First-principles data

hexagonal Hf2Al (space group P-62m) by BLYP => lowest optical phonon at the zone centre (negative if imaginary) 91.08 cm⁻¹
h-BN, ε_[1-100] = +1.5%, uniaxial by LDA => lowest optical phonon at the zone centre (negative if imaginary) 26.65 cm⁻¹
rhombohedral NaSbF6 (space group R-3) by PBEsol => lowest optical phonon at the zone centre (negative if imaginary) 61.82 cm⁻¹
monoclinic Cs2SnCl4Br2 (space group C2/m) by vdW-DF2 => lowest optical phonon at the zone centre (negative if imaginary) 35.06 cm⁻¹
monoclinic CaNb2O6 (space group C2/m) by r²SCAN => lowest optical phonon at the zone centre (negative if imaginary) 144.8 cm⁻¹, mean electronic relative permittivity 3.961, long-wavelength refractive index (mean over directions) 1.990; vs experimental value: CaNb2O6 (Pbcn): refractive index = 2.1 (along b, immersion in S-Se melts)
rhombohedral CoPt2Al4 (space group R-3m), +2.4% (0001) biaxial strain by PBEsol => lowest optical phonon at the zone centre (negative if imaginary) 70.05 cm⁻¹
trigonal Ga4N2AsSb (space group P3m1) by MACE-MPA-0 (machine-learned potential) => lowest optical phonon at the zone centre (negative if imaginary) 25.22 cm⁻¹
MoMnFeGa (space group F-43m) by vdW-DF-C09 => lowest optical phonon at the zone centre (negative if imaginary) 180.7 cm⁻¹